Simulation summary

crystal & space group & lab value & functional & modulus of elasticity in shear [GPa] & Young's modulus [GPa] & Poisson's coefficient ν & ρ [g cm⁻³] & bulk modulus [GPa] & universal anisotropy index A^U \\
\hline
SrCa2AuN & P4/mmm & - & r²SCAN & 29.5 & 74.7 & 0.27 & 5.25 & 53.6 & 0.41 \\
Sb2S3 & P2_1/c & Sb2S3 (Pnma): bulk modulus 27.2 GPa (300 K, synchrotron powder XRD); Sb2S3 (stibnite, Pnma): density 4.63 g/cm³ (calculated from X-ray cell) & r2SCAN+rVV10 & 14.1 & 34.3 & 0.21 & 4.32 & 15.9 & 2.1 \\
Ca3Pt7Zn2 & R-3m & - & r²SCAN & 58.3 & 154 & 0.32 & 12.3 & 145 & 0.36 \\
Hf3Ru4Al & Pmmm & - & r²SCAN & 106 & 272 & 0.29 & 12.6 & 212 & 0.21 \\
V3Ru4Zn & Pmmm & - & r²SCAN & 112 & 292 & 0.31 & 9.70 & 250 & 0.03 \\
CrIr2Al8 & Immm & - & r²SCAN & 95.5 & 235 & 0.23 & 6.68 & 144 & 0.25 \\
La21Fe8Sn7C12 & Fm-3m & - & r²SCAN & 40.6 & 100 & 0.23 & 6.35 & 62.9 & 0.07 \\
NbPt12Ga3 & P4/mmm & - & r²SCAN & 83.5 & 224 & 0.34 & 18.1 & 241 & 0.14 \\